DFT results

| Formula | Space group | Theory | Result | experiment |
|---|---|---|---|---|
| MnV3O8 | Cm | HSE06 hybrid DFT | maximum absolute site-projected moment within Mn spheres 3.33 Bohr magnetons; maximum absolute site-projected moment within V spheres 0.73 Bohr magnetons | - |
| Mg2MnNb2O8 | C2/c | HSE06 hybrid DFT | maximum absolute site-projected moment within Mn spheres 4.22 Bohr magnetons | - |
| K2CuCl3F | Amm2 | HSE06 hybrid DFT | maximum absolute site-projected moment within Cu spheres 0.66 Bohr magnetons | - |
| LiMn2SnO6 | P1, #1 | HSE06 hybrid DFT | maximum absolute site-projected moment within Mn spheres 3.32 Bohr magnetons | - |
| CsMnPuI6 | P312, #149 | HSE06 hybrid DFT | maximum absolute site-projected moment within Pu spheres 4.90 Bohr magnetons; maximum absolute site-projected moment within Mn spheres 4.63 Bohr magnetons | - |
| RaCu3O4 | Cmmm, #65 | HSE06 hybrid DFT | maximum absolute site-projected moment within Cu spheres 0.69 Bohr magnetons | - |
| CaVSi2O6 | C2/c, #15 | HSE06 hybrid DFT | maximum absolute site-projected moment within V spheres 2.23 Bohr magnetons | - |
| Ni3TeO6 | R-3, #148 | HSE06 hybrid DFT | maximum absolute site-projected moment within Ni spheres 1.71 Bohr magnetons | Ni3TeO6 (R3): ordered moment 1.93 μB (for Ni, taken as equal on the three Ni sites, at 1.5 K, by neutron diffraction, on a powder) |
| Rb2Ni3RhF12 | R-3m, #166 | HSE06 hybrid DFT | maximum absolute site-projected moment within Ni spheres 1.58 Bohr magnetons | - |
| Sr3Cu2O7 | I4/mmm | HSE06 hybrid DFT | maximum absolute site-projected moment within Cu spheres 0.21 Bohr magnetons | - |
| Re2OCl8 | C2/m, #12 | HSE06 hybrid DFT | maximum absolute site-projected moment within Re spheres 0.75 Bohr magnetons; maximum absolute site-projected moment within O spheres 0.20 Bohr magnetons; maximum absolute site-projected moment within Cl spheres 0.12 Bohr magnetons | - |
| Rb4MnBr6 | R-3c, #167 | HSE06 hybrid DFT | maximum absolute site-projected moment within Mn spheres 4.59 Bohr magnetons | - |